First-principles data

With DFT (r2SCAN), we obtain for Ni$_3$CuAl$_6$ in P3m1, No. 156 a unit-cell parameter a of 4.031 angstrom and a cell length c of 9.769 angstrom. Calculations on a substitutional titanium impurity (TiCo) in hcp Co in P6$_3$/mmc, No. 194 (4.17% Ti doping) with DFT (PBEsol) (remark: doubtful) yield a unit-cell parameter a of 2.465 angstrom, a cell length c of 3.988 angstrom, an average nearest-neighbor distance at the 12-coordinate dopant site of 2.497 angstrom and a change in average atomic volume of 1.194 %. Calculations on CdHg3ZnSe5 in Imm2 (at 8 GPa) with DFT (r2SCAN) yield a unit-cell parameter a of 4.100 angstrom, a b-axis length of 4.100 angstrom, a cell length c of 29.61 angstrom, a crystallographic density D$_x$ of 7.835 g/cm^3, a mean distance to the closest neighbouring atom of 2.510 angstrom and a min. Cd–1NN distance of 2.548 angstrom. Calculations on Pb$_5$Sn$_2$Se$_2$Te$_5$ in R3m, No. 160 (at 1 GPa) with DFT (r2SCAN) yield a unit-cell parameter a of 4.485 angstrom, a cell length c of 76.89 angstrom, a crystallographic density D$_x$ of 7.698 g/cm^3, a mean distance to the closest neighbouring atom of 3.139 angstrom, a min. Sn–1NN distance of 3.046 angstrom and a first-shell Sn bond distance (max.) of 3.169 angstrom. With DFT (r2SCAN), we obtain for platinum incorporated on the rhodium sublattice ($\mathrm{Pt_{Rh}}$) in V$_7$Rh in Im$\bar{3}$m, No. 229 (1-in-4 replacement) a unit-cell parameter a of 5.958 angstrom, an average nearest-neighbor distance at the 8-coordinate dopant site of 2.610 angstrom and a change in average atomic volume of 0.299 %. Calculations on monoclinic NiP$_2$ with optB88-vdW yield a unit-cell parameter a of 6.507 angstrom, a b-axis length of 5.630 angstrom, a cell length c of 5.648 angstrom and a unit cell parameter beta of 119.24 °. Measurements on it find a = 6.374, b = 5.616, c = 5.629 Å (single crystal, 100 K, single-crystal X-ray diffraction, on the paper's own axes). Calculations on graphite (C) in P6$_3$/mmc, No. 194 (ε_[1$\bar{1}$00] = -1%, uniaxial) with r2SCAN+rVV10 yield a unit-cell parameter a of 2.438 angstrom, a cell length c of 6.668 angstrom, a crystallographic density D$_x$ of 2.311 g/cm^3, a mean distance to the closest neighbouring atom of 1.406 angstrom, a min. C–1NN distance of 1.406 angstrom and a first-shell C bond distance (max.) of 1.415 angstrom. As measured, unstrained C (2H-graphite, P63/mmc) has a = 2.47, c = 6.724 Å. As measured, unstrained C (graphite, P63/mmc) has a density of 2.2 g/cm³ (single crystal). With DFT (r2SCAN), we obtain for Ba$_3$ZnN$_2$O in P4/mmm, No. 123 a unit-cell parameter a of 4.105 angstrom, a cell length c of 9.178 angstrom, a crystallographic density D$_x$ of 5.596 g/cm^3 and a mean distance to the closest neighbouring atom of 2.286 angstrom. With DFT (r2SCAN), we obtain for In substituting for Ru in RuIrCo in I4mm (1 in 9) a unit-cell parameter a of 2.693 angstrom, a cell length c of 10.89 angstrom, an average nearest-neighbor distance at the 12-coordinate dopant site of 2.729 angstrom and a change in average atomic volume of 1.889 %. Calculations on LaRhPdSbAs in P4/nmm, No. 129 with DFT (r2SCAN) yield a unit-cell parameter a of 4.522 angstrom, a cell length c of 10.12 angstrom, a crystallographic density D$_x$ of 8.740 g/cm^3, a mean distance to the closest neighbouring atom of 2.703 angstrom and a mean Sb–neighbor distance (5 nearest neighbors) of 2.674 angstrom. With DFT (r2SCAN), we obtain for Ni$_2$CuIn in P4/mmm, No. 123 a unit-cell parameter a of 3.830 angstrom, a cell length c of 3.534 angstrom, a crystallographic density D$_x$ of 9.472 g/cm^3 and a mean distance to the closest neighbouring atom of 2.606 angstrom. With DFT (r2SCAN), we obtain for MnRh$_2$WO$_8$ in Cmmm, No. 65 a unit-cell parameter a of 6.436 angstrom, a b-axis length of 6.462 angstrom, a cell length c of 6.064 angstrom, a crystallographic density D$_x$ of 7.540 g/cm^3, a mean distance to the closest neighbouring atom of 1.935 angstrom and a min. W–1NN distance of 1.924 angstrom. Calculations on antifluorite Be$_2$B with vdW-DF-cx yield a unit-cell parameter a of 4.584 angstrom. In the lab, it shows a = 4.663 Å (anti-fluorite, 298 K). With hybrid DFT (HSE06), we obtain for ordered Cd$_{0.25}$Zn$_{0.75}$Se$_{0.75}$Te$_{0.25}$ in Pmm2, No. 25 (ε_[010] = +2.4%, uniaxial) a unit-cell parameter a of 4.184 angstrom, a b-axis length of 4.285 angstrom, a cell length c of 11.70 angstrom, a crystallographic density D$_x$ of 5.328 g/cm^3, a mean distance to the closest neighbouring atom of 2.538 angstrom and a min. Cd–1NN distance of 2.646 angstrom. Calculations on α-WB in I41/amd with LAK yield a unit-cell parameter a of 3.151 angstrom and a cell length c of 16.964 angstrom. Measurements on it find a = 3.1, c = 17 Å (tetragonal). Calculations on ordered Mg$_{0.75}$Hg$_{0.25}$S in P$\bar{4}$3m, No. 215 (at 4 GPa) with DFT (r2SCAN) yield a unit-cell parameter a of 5.608 angstrom, a crystallographic density D$_x$ of 3.782 g/cm^3, a mean distance to the closest neighbouring atom of 2.414 angstrom, a min. Hg–1NN distance of 2.523 angstrom, a first-shell Hg bond distance (max.) of 2.523 angstrom and a volume change of -5.702 %.